formula, symmetry, functional, Tr(ε_∞)/3, experimental value
F3 Y1, P6_3cm, r²SCAN, 2.66, "F3 Y1 (Pnma): electronic permittivity 2.453 (along c, 295 K, polarized infrared reflectance)"
Pt1 Se1 Sn1, Pca2_1, r²SCAN, 20.44, -